Calculated properties

PBEsol+SOC predicts that rhombohedral MnZrF6 (R-3) has a magnetic moment of 0.62 μB per atom.

r2SCAN gives monoclinic AgBi2TeO8 (C2/m) an average Ag Bader charge of 1.17 e, an average Bi Bader charge of 2.24 e, an average Te Bader charge of 3.38 e and an average O Bader charge of -1.13 e.

LDA predicts that K2NiF4-type Ba2ZrO4 (+3% [001] uniaxial strain) has a computed energy band gap of 3.21 eV.

r2SCAN gives monoclinic Ti3Zn4Ga2 (C2/m) a density of states at the Fermi level of 0.47 per eV per atom.

r²SCAN+rVV10 gives orthorhombic CsPu2Cl5 (Immm) a saturation magnetic polarisation Js of 0.60 T.

r2SCAN gives monoclinic RuSbS (P21/c) a S rms vibrational amplitude per axis at 0 K of 4.3 pm, a S rms vibrational amplitude per axis at 300 K of 6.2 pm, a Ru rms vibrational amplitude per axis at 0 K of 3.0 pm, a Ru rms vibrational amplitude per axis at 300 K of 5.2 pm, a Sb rms vibrational amplitude per axis at 0 K of 3.1 pm and a Sb rms vibrational amplitude per axis at 300 K of 6.0 pm.

r²SCAN + SOC predicts that p-type carriers in orthorhombic BaAu2SiS4 (I222) has a Seebeck coefficient at 600 K and a carrier concentration of 1e+18 cm⁻³ of 512 μV/K, a Seebeck coefficient at 600 K and a carrier concentration of 1e+19 cm⁻³ of 316 μV/K, a Seebeck coefficient at 600 K and a carrier concentration of 1e+20 cm⁻³ of 136 μV/K and a Seebeck coefficient at 600 K and a carrier concentration of 1e+21 cm⁻³ of 33 μV/K.

HSE06 gives the Zn vacancy adjacent to a Cl substitutional on S in zinc-blende ZnS (remark: the host may rearrange around Cl_S–v_Zn(+1); the host may rearrange around v_Zn(+1)) a complex binding energy (p-type limit, EF = Ev, isolated defects minus complex) of 0.66 eV.

r²SCAN+rVV10 and r²SCAN predicts that MgBeSn2As4 (I-4) has a centre of the most intense infrared absorption band of 443 cm-1, an integrated molar absorption coefficient of the strongest IR band of 716 km/mol, an IR intensity summed over all modes of 2011 km/mol and a highest LO frequency of the IR-active modes of 494 cm-1.

r²SCAN+rVV10 predicts that 3R-ZnIn2S4 has a volume per atom of 22.7 Å³ per atom. As measured, it has a volume of 22.65 Å³/atom (diffraction).

HSE06 on a learned potential's paths gives Rb migration by the interstitial mechanism in Rb2NiF6 (Fm-3m) (charge: 1, path: the easiest) a diffusion barrier of 1.80 eV.

r2SCAN gives orthorhombic La3BC3 (Cmcm) an ε″ (interband, 0.5 eV) of 3.3, an ε″ (interband, 0.75 eV) of 6.6, an ε″ (interband, 1 eV) of 8.3, an ε″ (interband, 1.25 eV) of 7.6, an ε″ (interband, 1.5 eV) of 8.1 and an ε″ (interband, 2 eV) of 8.1.

r²SCAN+U gives monoclinic Na3FeO3 (P21/c) a phonon free energy at 50 K of 53 meV per atom, a phonon free energy at 100 K of 52 meV per atom, a phonon free energy at 200 K of 41 meV per atom, a phonon free energy at 298 K of 21 meV per atom, a phonon free energy at 600 K of -78 meV per atom and a phonon free energy at 1000 K of -266 meV per atom.

r²SCAN+rVV10 gives trigonal K2SnAs2S6 (P-3) a C11 of 86.2 GPa, a C12 of 38.8 GPa, a C13 of 10.8 GPa, a C33 of 46.9 GPa, a C44 of 12.5 GPa and a C14 of 1.1 GPa.

PBEsol predicts that Ru6Co4CuNi (P3m1) (2 + 2 superlattice) has a heat of formation of 0.12 eV atom⁻¹.

PBEsol gives Zr6AuBi2 (P-62m) a mean density of states in a window of roughly ±0.2 eV centred on EF of 0.669 states/eV per atom, a VRH shear modulus G of 54.98 GPa, a modulus of elasticity (Hill average) of 142.7 GPa, an elastic constant C11 of 194.2 GPa, an elastic constant C12 of 90.26 GPa and an elastic constant C13 of 85.38 GPa.

r2SCAN predicts that monoclinic BaRh2Si2 (P21/c) has a volume per atom of 20.4 Å³ per atom.

r2SCAN gives orthorhombic CaY2AgAu2Al3 (Amm2) a heat of formation of -0.67 eV atom⁻¹.

HSE06 + SOC gives p-type carriers in α-KYW2O8 (remark: The holes are so heavy that they may hop rather than move in bands, which the calculation assumes) a max. power factor/τ (T = 300 K) of 12 ×10¹⁰ W/(m K² s), a max. power factor/τ (T = 600 K) of 15 ×10¹⁰ W/(m K² s) and a max. power factor/τ (T = 900 K) of 16 ×10¹⁰ W/(m K² s).

r²SCAN+U predicts that SrLaCrO4 (I4mm) (at 600 K) has a 100 × F_cubic/F_harmonic at classical thermal displacements of 18, a Γ_4ph as a percentage of Γ_total for heat-carrying phonons of 17 and a percentage of κ_lat carried by phonon coherences of 17.

r2SCAN predicts that hexagonal Fe3Si (P63/mmc) has a magnetic moment of 1.79 μB per atom. Measurements on Fe3Si (D0_3, Fm-3m) find a saturation moment per atom of 1.15 μB (polycrystal, 300 K, MPMS magnetometry).

Boltzmann equation in r²SCAN predicts that monoclinic Zn3TeS2 (Cc) has a relative coherence contribution to the lattice thermal conductivity at 300 K (BTE, r2SCAN) of 1.07 %, a r2SCAN Boltzmann-transport lattice thermal conductivity anisotropy (highest/lowest direction) at 300 K of 1.18, a r2SCAN BTE phonon thermal conductivity κph in the direction of poorest heat conduction at 300 K of 12.56 W/(m·K), a mean relative phonon linewidth at 300 K (BTE, r2SCAN) of 1.69 % and a κl,avg (300 K, phonon BTE, r2SCAN) of 13.57 W/(m·K).

r2SCAN predicts that monoclinic CsHS2O6F2 (C2/c) has an effective mass of electrons of 0.58 m0.

r2SCAN predicts that Sc4TaN5 (P63/mmc) has an elastic shear modulus of 185 GPa and a Young modulus of 443 GPa.